Reported measurements

compound & method & electronic permittivity \\
\hline
ZnO (P63mc, in the basal plane, by spectroscopic ellipsometry) & experiment & 3.68 \\